As measured, undoped Ca3SiO (Pnma) has a band gap of 0.87 eV (powder, diffuse reflectance). Sn substituting for Si in Ca3SiO (Pm-3m) (1 in 7) was studied in HISS, where its calculated widest gap near the Fermi level equals 0.667 eV and its calculated gap between filled and empty levels equals 0.667 eV.